Simulation summary

formula & symmetry & case & lab value & method & remark & result \\
\hline
Rb2NiPu3O12 & R-3m & - & - & r2SCAN & - & m(Ni) 1.51 μB \\
MgTi2Si4O12 & P1 & - & - & r2SCAN+U & - & bulk modulus B 129 GPa \\
SrAu2S2 & I41/amd & H interstitial defect, at the chemical potential limit most favorable to the defect & - & r2SCAN+rVV10 with HSE06 band edges & - & defect formation energy E^f for a mid-gap Fermi level 1.64 eV \\
ε-nickel nitride & - & ε_biax = +2.4% in the (10-10) plane, all other strains zero & - & PET-OMAD-S (machine-learned potential) & without LO-TO splitting & top zone-centre optical mode 600 cm^-1 \\
a-Al2HfO5 & - & Cu interstitial defect & - & HSE06 & this method failed its lab check; a learned potential made the glass; the carrier often lies away from the defect & site-to-site spread (1σ) of the (+3/+2) transition level above the valence band maximum 0.34 eV; site-to-site spread (1σ) of the (+1/0) transition level above the valence band maximum 0.26 eV; site-to-site spread (1σ) of the (0/-1) transition level above the valence band maximum 0.47 eV \\
CuTeSeCl & P21/c & - & - & r2SCAN+rVV10 & - & Se 4p electron count per atom (filled states) 4.3; VBM-referenced center of mass of the occupied Se 4p partial DOS -3.56 eV; Cl 3p electron count per atom (filled states) 5.6; VBM-referenced center of mass of the occupied Cl 3p partial DOS -3.58 eV \\
C5H9LuN2O8 & C2221 & - & - & HSE06 & - & optical dielectric constant 2.45; n 1.57; optical birefringence 0.066; normal-incidence reflectivity from ε_∞ 0.049; electronic polarizability volume 19.2 Å³ per formula unit \\
Cu3PdBr8 & C2/m & - & - & r2SCAN+rVV10 & - & atomic volume 25.7 Å^3/atom \\
CaBiCrO5 & P21/c & - & - & r2SCAN+U & - & magnetic moment 0.12 μB/atom \\
NaNiAlF6 & P42nm & - & - & r2SCAN+U & - & Al–F nearest-neighbor distance 1.82 Å; Ni–F nearest-neighbor distance 2.02 Å; Na–F nearest-neighbor distance 2.15 Å \\
A-type yttria & P-3m1 & electrons in the conduction band & - & r2SCAN + spin-orbit coupling & - & maximum power factor divided by relaxation time at 300 K 7.3 ×10¹⁰ W/(m K² s); maximum power factor divided by relaxation time at 600 K 22 ×10¹⁰ W/(m K² s); maximum power factor divided by relaxation time at 900 K 47 ×10¹⁰ W/(m K² s) \\
Sb2Si3S9 & P63/m & -1% biaxial strain in the (0001) plane & - & rev-vdW-DF2 & - & atomic volume 25.3 Å^3/atom \\
YMoN2 & P-1 & - & - & HSE06 & - & computed min. direct gap 1.09 eV \\
CaPdZn2Si & Imm2 & - & - & r2SCAN & - & spectral extent of optical hyperbolicity 0.00 eV; average interband ε₂ between 800 and 2500 nm 25 \\
LiTl2VBr6 & P-1 & - & - & r2SCAN+U+rVV10 & - & atomic volume 28.2 Å^3/atom \\
chalcopyrite BeCN2 & I-42d & - & - & PBEsol & - & min. optical phonon freq. at Γ (imag. as negative) 605.1 cm^-1; mean high-frequency relative permittivity 4.819; directionally averaged long-wavelength refractive index 2.195; birefringence Δn (n_e − n_o) 0.025 \\
CsAgCdSe2 & I-4m2 & - & - & RS-DDH & - & absorption edge at α = 10 μm⁻¹ 3.006 eV; R(589 nm) 19.63 %; refractive index at 589 nm 2.573; optical constant k at λ = 589 nm 0.196; refractive index at 193 nm 2.573; optical constant k at λ = 193 nm 1.369 \\
Ag2CdZn3Ga2S8 & P1 & electrons & - & HSE06 + spin-orbit coupling & - & maximum power factor divided by relaxation time at 300 K 1.8 ×10¹⁰ W/(m K² s); maximum power factor divided by relaxation time at 600 K 4.9 ×10¹⁰ W/(m K² s); maximum power factor divided by relaxation time at 900 K 8.8 ×10¹⁰ W/(m K² s) \\
Mg2SnCdTe4 & C2/m & - & - & PET-MAD-S 1.6 (machine-learned potential) & - & bulk modulus B 46 GPa \\
AgAsSe2 & R-3m & - & volume 22.54 Å³/atom (diffraction) & vdW-DF3-opt2 & - & atomic volume 21.3 Å^3/atom \\
Ba2Ca(BO3)2 & C2/m & - & - & r2SCAN & - & Fröhlich α (electrons) 3.57; polaronic binding energy of a conduction electron 188 meV; polaronic electron mass 2.0 m_0; valence-band Fröhlich constant 7.79; mean energy of the longitudinal polar phonons 50 meV \\
X1-La2SiO5(010) deposited on monoclinic Y2GeO5(20-1) & - & - & - & r2SCAN+rVV10 & - & work of separation per unit area 1.88 J/m^2; shortest nearest-neighbour distance across the interface 2.28 Å; interface dipole 0.11 eV \\
YTaIr & Imma & - & - & r2SCAN & metallic, and in good metals electrons carry most of the heat & ratio of bulk modulus to shear modulus 2.42; v_l 4.50 km s⁻¹; shear-wave speed c_s 2.32 km s⁻¹; Debye sound velocity v_D 2.60 km s⁻¹; θ_Debye 286 K; κ_ph,min 0.70 W m⁻¹ K⁻¹ \\
skutterudite rhodium triantimonide & - & - & - & r2SCANh & - & computed min. direct gap 0.28 eV \\
LaPdBi & F-43m & at 600 K & - & r2SCAN+rVV10 & - & phonon frequency at 50% of cumulative κ_lat (grain size 100 nm) 54 cm^-1; phonon frequency at 90% of cumulative κ_lat (grain size 100 nm) 88 cm^-1 \\
L12 Pt3Al & - & - & - & r2SCAN & - & bulk modulus B 248 GPa \\
ordered Hg0.5Zn0.5SnTe2 & C2/m & - & - & r2SCAN & - & min. optical phonon freq. at Γ (imag. as negative) 36.15 cm^-1 \\
magnesium orthogermanate & Fd-3m & - & - & r2SCAN & - & average vibrational frequency of the magnesium atoms 358 cm^-1; average vibrational frequency of the germanium atoms 299 cm^-1; average vibrational frequency of the oxygen atoms 491 cm^-1 \\
Sr5P8 & C2/m & - & - & AMSET without the carriers' screening of phonons (r2SCAN's bands fitted to HSE06's, with spin-orbit coupling) & - & fraction of electron scattering due to polar phonons in the pure crystal at 600 K 96 %; AMSET peak σS² along the most favourable axis divided by σS² along the least favourable axis at equal n-type doping and 600 K 2.8; AMSET-calculated best-axis power factor (PF) at 600 K, maximized over electron concentration 13.0 μW/(cm K²); electrical conductivity at an electron concentration of 10¹⁹ cm⁻³ and 600 K (AMSET) 13 S/cm; μ_e (n = 10¹⁹ cm⁻³, 600 K, AMSET) 8 cm² V⁻¹ s⁻¹ \\
NiH2F6 & C2/c & - & - & HSE06 & - & computed min. direct gap 5.03 eV \\
La4AgSe2S & P2/m & - & - & r2SCAN+rVV10 & - & ratio of absorption cross-section to particle volume for a small sphere suspended in water at wavelengths of 400 to 700 nm 27 μm²/μm³; ratio of absorption cross-section to particle volume for a small sphere suspended in water at wavelengths of 700 to 1350 nm 9.4 μm²/μm³ \\
Ti6NiSb2 & P-62m & - & - & r2SCAN & - & formation enthalpy -0.49 eV per atom \\